First-principles data

GeS [P3m1]
functional: sX-LDA
calculated band gap: 0.41 eV
lab value: GeS (orthorhombic): band gap 1.6 eV (indirect)

Hf3Zr3GaSb2 [P-62m]
functional: HSE
calculated band gap: 0.00 eV

C3S8 [P-1], at 6 GPa
functional: HSE06+D3(BJ)
calculated band gap: 1.56 eV

MgCrBO4 [Pnma]
functional: HSE
calculated band gap: 5.21 eV

MgZnTe2 [P3m1]
functional: optB86b-vdW
calculated band gap: 0.95 eV

NiZnAs [P4/nmm]
functional: HSE
calculated band gap: 0.00 eV

SiO2 [P6322], -2% uniaxial strain along [1-100]
functional: HSE
calculated band gap: 7.36 eV
lab value: unstrained SiO2 (phase not stated): band gap 9.0 eV (indirect)

La2Cu2O5 [Cc]
functional: r2SCAN+U
calculated band gap: 0.91 eV

MgZn2O3 [Cmc21]
functional: HSE
calculated band gap: 3.45 eV
lab value: MgZn2O3 (alloy, P63mc): band gap 3.99 eV (film, optical transmission)

Sr2V0.5Fe0.5O4 [I4/mmm], substitutionally disordered alloy
functional: HSE
calculated band gap: 1.94 eV

Sb3AsS6 [P21/m]
functional: HSE
calculated band gap: 0.83 eV

K2NaSb [P63/mmc]
functional: HSE
calculated band gap: 1.00 eV

GeSiTe3 [R3]
functional: HSE
calculated band gap: 1.31 eV

Li2Cu6ZrTiTe8 [F-43m]
functional: PBEsol0
calculated band gap: 2.56 eV

YGe3 [Cmcm], +1% uniaxial strain along [010]
functional: r2SCAN+D3(BJ)-ATM
calculated band gap: 0.00 eV

BeAg2SnSe4 [I-42m]
functional: SCAN+rVV10
remark: doubtful: the gap is so narrow that the bands may be crossed or inverted
calculated band gap: 0.05 eV